BaAg₂Hg₂O₄ (P4/nbm, tetragonal), conduction electrons by HSE06+SOC → thermopower at 900 K for a doping level of 1e+18 cm⁻³ -494 uV/K, thermopower at 900 K for a doping level of 1e+19 cm⁻³ -298 uV/K, thermopower at 900 K for a doping level of 1e+20 cm⁻³ -126 uV/K
Sc2SeS2 (Immm), N on S's site by r2SCAN with HSE06 band edges → (0/-1) defect level above the top of the valence band 0.14 eV, (0/-1) defect level below the bottom of the conduction band 1.98 eV
BaMg₁₁Ag (C2/m, monoclinic) by r²SCAN → Fermi-level DOS projected onto Ba 5d orbitals (per eV per Ba atom) 1.39, Fermi-level DOS projected onto Ag 4d orbitals (per eV per Ag atom) 0.028
MgCd₄Se₃S₂ (C2, monoclinic) by vdW-DF3-opt2 → enthalpy of mixing ΔH_mix from the I4̄ end members MgCd₄S₅ and MgCd₄Se₅ 0.391 meV/atom
Rb₂LiPO₄ (Cmc2₁, orthorhombic) by r²SCAN → mean onsite force constant of the rubidium atoms 43 N/m, mean onsite force constant of the lithium atoms 90 N/m, mean onsite force constant of the phosphorus atoms 1000 N/m, mean onsite force constant of the oxygen atoms 305 N/m
La2SbSe (R-3m) by GGA-PBEsol → lattice constant a 4.429 Å, cell length c 21.47 Å, ρ 6.536 g cm⁻³, mean nearest-neighbour (NN) spacing 3.097 Å
hexagonal FeNiGe by r²SCAN → logarithmic volume derivative of the magnetic moment 0.66, inverse volume compressibility 169 GPa
BaAl₂Si₂O₈ (P3̄, trigonal) by r²SCAN → formation enthalpy -3.3 eV/atom; vs lab value: BaAl2Si2O8 (phase not stated): formation enthalpy = -4222.1 kJ/mol, or -3.3661 eV/atom (298 K)
FeRh₂Se₄ (Cm, monoclinic) by r²SCAN → B/G 2.31, P-wave velocity VP 4.42 km s⁻¹, transverse sound velocity 2.31 km s⁻¹, vm 2.59 km s⁻¹, Debye temperature 292 K, κL,min 0.72 W m⁻¹ K⁻¹
WFe₃ (Immm, orthorhombic) by r²SCAN → Fermi-level DOS projected onto W 5d orbitals (per eV per W atom) 0.64, Fermi-level DOS projected onto Fe 3d orbitals (per eV per Fe atom) 0.36
ZnIn2TeSe3 (P1), N on Se's site, site 1a at 0.39 0.92 0.26 by r2SCAN+rVV10 with HSE06 band edges (remark: further charges may be stable) → number of unpaired spins in charge state 0 1, number of unpaired spins in charge state -1 0.00
PdS (P4₂/mmc, tetragonal) by r²SCAN → interband imaginary permittivity ε″ at 0.5 eV 1.4, interband imaginary permittivity ε″ at 0.75 eV 1.2, interband imaginary permittivity ε″ at 1 eV 1.2, interband imaginary permittivity ε″ at 1.25 eV 4.5, interband imaginary permittivity ε″ at 1.5 eV 7.5, interband imaginary permittivity ε″ at 2 eV 16
1T-PtS2 (P-3m1), +4.5% shear strain between [11-20] and [0001] by optB86b-vdW (remark: doubtful) → electron effective mass m* 0.29 m0
BiO₂ (C2/c, monoclinic), +3% (001) biaxial strain by PET-MAD-S 1.6 (machine-learned potential) → mean atomic volume 15 Å³ per atom; vs lab value: unstrained BiO2 (C2/c): volume = 13.98 Å³/atom (diffraction)
MgS₂ (R3̄m, rhombohedral) by HSE → calculated energy gap 2.1 eV
Fe5Co3Pt2 (P4/mmm), (110) surface, 7.7 Å film by HISS (remark: doubtful) → spin polarization near the Fermi level 5.57 %